Experiment gives TiSrO3 (cubic perovskite, Pm-3m) a surface ionisation energy of 7.5 eV ((001) face, photoelectron spectroscopy). Calculations on a (100)-oriented TiSrO3 surface (No. 99) (half a layer of TiO2 termination above SrO, from the bulk band edges) with HSE06 yield a surface ionization energy of 6.42 eV. With HSE06, we obtain for a (01-1)-oriented WCuO4 surface (No. 2) (O termination above Cu, from the bulk band edges) a surface ionization energy of 7.56 eV. Calculations on a (100)-oriented Mg2SiSe4 surface (No. 62) (Mg termination above 2 Se, from the bulk band edges) with r2SCAN yield a surface ionization energy of 6.69 eV. With r2SCAN, we obtain for a (310)-oriented GaCu2LaSr2O7 surface (No. 46) (Ga termination above O, from the bulk band edges) a surface ionization energy of 4.17 eV. Calculations on a (100)-oriented PtNa2S2 surface (No. 36) (3.6 Å thick layer) with HISS yield a surface ionization energy of 4.79 eV.